Simulation summary

Compound, Symmetry, System, Method, Remark, Result, measured
Ga7BN8, Cm, "Ga-on-N antisite, Wyckoff position 4b at (0.08, 0.28, 0.53)", HSE06, further charges may be stable, zero-phonon line for hole capture in charge state +1 1.85 eV; E_rel (h⁺ capture at q = +1) 0.84 eV; average phonon energy for hole capture in charge state +1 50 meV; Huang–Rhys factor (lower bound) for hole capture in the +1 charge state 16.8; classical barrier for nonradiative hole capture in charge state +1 0.30 eV; luminescence peak if a centre of charge +1 captures a hole radiatively 1.01 eV, -
PKU-5 (Al4B6O15), -, at 600 K, r2SCAN, -, lattice thermal conductivity 6.5 W/m·K; lattice thermal conductivity κ_pure of isotopically pure material 6.5 W/m·K; phonon thermal conductivity for a grain size of 100 nm 4.9 W/m·K; lattice thermal diffusivity 1.9 mm²/s; constant-volume heat capacity 3.41 MJ/(m³ K); heat-capacity-weighted mean anharmonic linewidth relative to frequency (%) 1.9, -
NaBeSb, P63/mmc, -, r2SCAN, -, shear modulus 27 GPa; modulus of elasticity in tension 65 GPa, -
CoLaC2, Cc, -, r2SCAN, -, volume 13.5 Å³ per atom, -
cubic GeTe, Fm-3m, -, r²SCAN+rVV10, with spin-orbit coupling, decomposition energy ΔE_d (compound minus competing phases) 52 meV/atom, -
hexagonal La2O3, P-3m1, interstitial Au, DD-RSH-CAM, further charges may be stable, ε(3+/1+) − E_v 2.13 eV; E_c − ε(3+/1+) 4.16 eV; ε(1+/1−) − E_v 4.09 eV; E_c − ε(1+/1−) 2.21 eV, -
ReCe3N6, Cmc21, -, r2SCAN, -, net spin moment 0.10 μB per atom, -
CuSr2O3, Immm, -, r²SCAN shifted to the HSE06 gap, -, refractive index in the long-wavelength limit 2.12; ε_∞ 4.50; refractive index at 589 nm 2.27; optical birefringence (λ → ∞) 0.637; Δn at 589 nm 0.919; direct absorption onset at α = 1 μm⁻¹ 3.45 eV, -
NpAg3Cl7, Cm, -, r²SCAN+rVV10, -, effective mass of holes at 9° to the a-axis 4.9 m_e; b-axis hole effective mass 11 m_e; hole effective mass at 9° from the normal to the ab plane 20 m_e, -
YAg2CsBr6, R3, -, r²SCAN+rVV10, -, Bader volume averaged over Cs sites 38.5 Å³; Bader volume averaged over Ag sites 20.9 Å³; Bader volume averaged over Y sites 15.2 Å³; Bader volume averaged over Br sites 36.8 Å³, -
In4AgTa5, P4/mmm, at p = 8 GPa, PBEsol, doubtful, power reflection coefficient at 589 nm 52.12 %; refractive index at 589 nm 2.539; k at 589 nm 2.948, -
Hf3CeO8, P1, -, r2SCAN, -, ε_∞ 5.36; ionic dielectric constant ε_ion 22.7; index of refraction 2.31; Δn 0.053; R (below E_g) 0.157; α_e 20.0 Å³ per formula unit, -
MnBaSbF, P4/nmm, -, r²SCAN+rVV10, -, mean vibrational wavenumber of the Ba sublattice 97 1/cm; mean vibrational wavenumber of the Mn sublattice 157 1/cm; mean vibrational wavenumber of the Sb sublattice 113 1/cm; mean vibrational wavenumber of the F sublattice 221 1/cm, -
SnNi5As2, Immm, -, "the Boltzmann equation for a metal (on r²SCAN's electron-phonon coupling, with PBEsol's spin-orbit correction)", -, "r2SCAN electron mean free path at 300 K, including any spin-orbit correction 5.2 nm; resistivity due to phonon scattering at 300 K, calculated with the r2SCAN functional and any correction for spin-orbit interaction 29.75 micro-ohm cm; ρ(300 K) for 8 nm × 8 nm wire (r2SCAN, SOC-corrected where applicable) 29.6 micro-ohm cm; r2SCAN Drude scattering time τ of electrons at 300 K, including any SOC correction 9.9 fs; ρ_max/ρ_min over crystal directions 1.98; electron-phonon resistivity at 300 K along the direction of highest conductivity 20.23 micro-ohm cm", -
GaPd2Mg3Y3, P-62m, -, r2SCAN, -, mean net atomic charge of Y from Bader analysis 1.56 e; mean net atomic charge of Mg from Bader analysis 1.33 e; mean net atomic charge of Pd from Bader analysis -2.80 e; mean net atomic charge of Ga from Bader analysis -3.08 e, -
SnY3Se2, Immm, -, r²SCAN+rVV10, -, volume 25.9 Å³ per atom, -
BiGaO3, P21/m, -, r2SCAN, -, compression modulus 87 GPa, -
Ta2Cu3K3Se8, C2/c, -, r²SCAN+rVV10, -, electric field gradient V_zz at Ta 7.83 ×10²¹ V/m²; asymmetry parameter of the electric field gradient at Ta 1; magnitude of the Ta quadrupole coupling constant 601 MHz; highest zero-field quadrupole resonance frequency of the Ta nuclei 115 MHz, -
AuTa4SiC2(11-20) slab, P-6m2, t_film = 4.8 Å, HSE06, -, calculated bandgap energy 0.00 eV, -
InTlS2-III, -, -, HSE06 with spin-orbit coupling, -, calculated bandgap energy 0.75 eV, "InTlS2 (monoclinic layered, C2/c): band gap 2.23 eV (300 K, optical measurements)"
CdPbCaCl6, P-31c, -, r²SCAN shifted to the HSE06 gap + spin-orbit coupling, -, "direct absorption onset at α = 1 μm⁻¹ 4.15 eV; calculated energy difference ΔE (absorption onset minus band gap) 0.01 eV; direct absorption onset at α = 10 μm⁻¹ 4.34 eV; linear absorption coefficient (direct transitions, 589 nm) 0.00 per μm; theoretical maximum power conversion efficiency of a 0.5 μm thick solar cell from direct absorption 0.0 %", -
beta-Ga2O3, -, Hf-Si pair (Hf_Ga–Si_Ga), HSE06, shallow levels aren't counted, only thermodynamically stable charge state 2 e, -
Li10BaLa4Al4SiO20, Cm, -, an estimate of Ce³⁺'s light (PBEsol ΔSCF and a learned potential's force constants), -, Ce(III) luminescence Stokes shift (est.) 0.25 eV; estimated spectral width of each of the two luminescence bands of trivalent cerium at 300 K 207 meV, -
Ge2TeSe, Pm, electrons, HSE06 + spin-orbit coupling, -, 600 K Seebeck coefficient when doped to 1e+18 carriers per cubic centimeter -5 uV/K; 600 K Seebeck coefficient when doped to 1e+19 carriers per cubic centimeter -222 uV/K; 600 K Seebeck coefficient when doped to 1e+20 carriers per cubic centimeter -133 uV/K, -
SrPb2Te3, P-3m1, -, SCAN, -, hole conductivity effective mass (directional harmonic mean) 0.253 m_e; median photon energy hν for optical transitions 3.053 eV, -
Zn4Au3Ag, R-3m, -, r2SCAN, -, compression modulus 126 GPa, -
Pt2AuAl, P4/mmm, -, r2SCAN, -, spectral extent of optical hyperbolicity 0.00 eV; average imaginary part of the interband relative permittivity (800–2500 nm) 31, -
Mg2CaTeO6, R3, -, r2SCAN, -, Te 5s electron count per atom (filled states) 0.7; VBM-referenced center of mass of the occupied Te 5s partial DOS -8.70 eV; Te 5p electron count per atom (filled states) 1.2; VBM-referenced center of mass of the occupied Te 5p partial DOS -4.75 eV; O 2p electron count per atom (filled states) 5.2; VBM-referenced center of mass of the occupied O 2p partial DOS -1.84 eV, -
NiIrSi, Pnma, -, r2SCAN, -, intrinsic resistivity at 300 K 49.4 micro-ohm cm, -
In2PdNi, Fm-3m, -, r2SCAN, -, g(E_F) 0.37 per eV per atom, -
Co3Sc2Si5, Ibam, -, "r²SCAN, from the optical spectrum", -, intraband plasma frequency 2.55 eV, -
Ta2Rb3AsS11, Cc, -, revTPSS, -, calculated minimum direct band gap 2.09 eV, "optical gap 2.21 eV (powder, electronic absorption spectroscopy)"